| formula | symmetry | system | functional | result | lab value |
|---|---|---|---|---|---|
| LiTaN2 | R-3m | - | HSEsol | calculated least direct gap 2.96 eV; calculated band gap with spin-orbit coupling 2.06 eV; density 8.81 g/cm³; energy above competing phases 47 meV/atom | - |
| HfGeTe4 | Cmc21 | - | r²SCAN+D4 | net magnetic moment 0.00 μB/atom | - |
| ordered Rb0.5K0.5Te | P-62m | - | r²SCAN+rVV10 | density 3.55 g/cm³; cohesive energy 2.69 eV/atom | - |
| NbS | I41md | - | DFT-r2SCAN | density 6.64 g/cm³; cohesive energy 5.77 eV/atom; states at Fermi level 0.525 per eV per atom | - |
| CaC2-I | - | uniaxial strain ∥ [110]: -3% | PBEsol+D3 | volume 15.0 Å³/atom | unstrained CaC2 (P-1): volume 16.32 Å³/atom (diffraction) |
| LiNiO2 | C2/m | - | r²SCAN+U | density 4.84 g/cm³; energy above competing phases 6 meV/atom | LiNiO2 (rhombohedral CsCl2I type, R-3m): density 4.81 g/cm³ |
| cuprite (Cu2O) | - | under 15 GPa | GW (G0W0 from PBE) | calculated band gap 0.77 eV | Cu2O (Pn-3m) at ambient pressure: band gap 2.17 eV (300 K, direct) |
| ZrGa2Al | Fm-3m | - | PBEsol+SOC | calculated band gap 0.00 eV | - |
| GaBP2 | P3m1 | - | DFT-PBEsol | shear modulus (Hill average) 81.56 GPa; Young's modulus (Hill average) 196.9 GPa; elastic constant C11 218.2 GPa; elastic constant C12 52.44 GPa; elastic constant C13 41.29 GPa | - |
| Rb2HgS2 | I4/mmm | - | DFT-HSE06 | calculated least direct gap 3.10 eV | - |
| KAlSbH | P3m1 | - | r²SCAN+rVV10 | density 3.19 g/cm³; energy above competing phases -61 meV/atom; cohesive energy 2.91 eV/atom | - |
| Sc2MgTl | Fm-3m | - | isotropic Eliashberg theory in PBEsol | superconducting temperature by isotropic Eliashberg theory 0.0 K | - |
| NaGaBiI | P63mc | - | PET-OMAD-S (machine-learned potential) | lowest optical phonon at the zone centre (negative if imaginary) -52.04 cm⁻¹ | - |
| Ca(OCN)2 | C2/m | - | rev-vdW-DF2 | formation energy -1.18 eV/atom | - |
| InCr3S6 | R3 | - | DFT-r2SCAN | density 4.20 g/cm³; energy above competing phases 39 meV/atom; cohesive energy 3.99 eV/atom | - |
| TiAs2S2 | R-3m | - | PBEsol with the coupling to phonons | Sommerfeld coefficient γ 5.01 mJ/(mol K²) | - |